B2 RhGa (space group Pm-3m)
functional: DFT-PBE
bulk modulus: 185 GPa

antifluorite Mg2Pb, (110) surface plane
functional: DFT-PBE
surface energy: 0.48 J/m2

Cs10Cd2O7 (space group P-1), interstitial O
functional: DFT (r2SCAN)
binding energy of one added O atom: 1.14 eV
volume that one added O atom takes up: 11.2 Å³
change of the cell's net moment with one O atom added: 0.00 μB

NbZnGa2 (space group I4/mmm)
functional: DFT (r2SCAN)
net moment: 0.00 μB/atom

Ta2MoH2 (space group C2/c)
functional: DFT (r2SCAN)
volume: 11.3 Å³/atom

TlTi2SbO6 (space group R3)
functional: r²SCAN+rVV10
theoretical band gap: 2.31 eV

ordered SnS0.5Se0.5 (space group Amm2), sheet, 2 layers thick
functional: rev-vdW-DF2
cleavage energy: 0.49 J/m2

TiN, +2.4% axial strain along [111] at fixed cross-section
functional: MEAM (force field)
energy relative to the unstrained cell: 9.235 meV/atom
uniaxial stress, positive in tension: 12.62 GPa

Mg3BN3 (space group P4/mmm)
functional: DFT (r2SCAN)
net moment: 0.00 μB/atom

LaMg2P2 (space group P-3m1)
functional: DFT-PBE
density: 3.70 g/cm³
energy above competing phases: -25 meV/atom
cohesive energy: 3.85 eV/atom
states at Fermi level: 0.35 per eV per atom

TaV2H2 (space group P-6m2)
functional: DFT (r2SCAN)
energy of formation: -0.12 eV/atom

hR3-CaSi2
functional: DFT (r2SCAN)
resistivity times mean free path, ρλ (in the basal plane): 50.48 10⁻¹⁶ Ω m²
resistivity times mean free path, ρλ (along c): 48.34 10⁻¹⁶ Ω m²

CuMnI3 (space group C2221)
functional: r²SCAN+rVV10
theoretical band gap: 2.02 eV

RbAuPo (space group P63/mmc)
functional: DFT (r2SCAN)
energy of formation: -0.65 eV/atom

LiTl2ScCl6 (space group Fm-3m)
functional: r²SCAN+rVV10
density: 4.58 g/cm³
energy above competing phases: -8 meV/atom
cohesive energy: 3.80 eV/atom
measured: LiTl2ScCl6 (phase not stated): density = 4.43 g/cm³ (single crystal, undoped)

Hf3Rh2IrBi3 (space group P3m1)
functional: DFT-PBE
volume: 22.2 Å³/atom

Ni3In2Se2 shandite, compare: mixture
functional: PBEsol against the same mixture
energy in PBEsol above the mixture of its competing phases: -76 meV per atom

WSnC2 (space group P3m1)
functional: DFT-PBE
density of states within about 0.2 eV of the Fermi level: 0.256 states/eV per atom
mean Fermi velocity: 5.199 10⁵ m/s

HfRuPdSi2 (space group I-4m2)
functional: DFT-PBE
volume: 15.6 Å³/atom

K (space group Im-3m), -1% uniaxial strain along [110]
functional: DFT-PBEsol
volume: 71.6 Å³/atom
measured: unstrained K (Im-3m): volume = 72.23 Å³/atom (78 K, diffraction)

NbGaAl2 (space group I4/mmm)
functional: DFT (r2SCAN)
net moment: 0.00 μB/atom

NaHTe (space group R3m)
functional: a fit to the RPA's screening (on r²SCAN's bands)
inverse range of the screening: 1.08 Å⁻¹

TaVC2 (space group P-6m2)
functional: DFT-PBEsol
lowest optical phonon at the zone centre (negative if imaginary): 253.1 cm⁻¹

CaSO4 (space group I41/amd)
functional: DFT-PBE
density: 2.92 g/cm³
energy above competing phases: 23 meV/atom
cohesive energy: 5.07 eV/atom
measured: CaSO4 (Cmcm): cohesive energy = 2887.8 kJ/mol (298 K, enthalpy of atomisation at 298.15 K); CaSO4 (anhydrite, Cmcm): density = 2.98 g/cm³ (specific gravity)

HfNiGe (space group F-43m)
functional: DFT-PBE
hole mass (harmonic mean over directions): 0.519 m_e

PtIn2 (space group Fm-3m)
functional: PET-OMAD-S (machine-learned potential)
volume: 21.6 Å³/atom
measured: volume = 21.48 Å³/atom (diffraction)

orthorhombic FeS2, uniaxial strain ε = +3% along [001]
functional: GW (G₀W₀@PBE)
theoretical smallest direct gap: 0.928 eV

RbHg5Cl11 (space group C2/m)
functional: hybrid DFT (HSE06)
theoretical least direct gap: 4.22 eV

K2CoF5 (space group P4/mmm)
functional: r²SCAN+U
density: 2.87 g/cm³
energy above competing phases: 27 meV/atom

SiPN3 (space group Pna21)
functional: DFT (r2SCAN)
density: 3.00 g/cm³
energy above competing phases: 12 meV/atom
cohesive energy: 5.30 eV/atom

LuRuO4 (space group P21/c)
functional: DFT (r2SCAN)
energy of formation: -2.28 eV/atom

LiYO2 (space group R-3m)
functional: hybrid DFT (HSE06)
theoretical least direct gap: 6.61 eV
density: 4.37 g/cm³
measured: LiYO2 (phase not stated): density = 4.12 g/cm³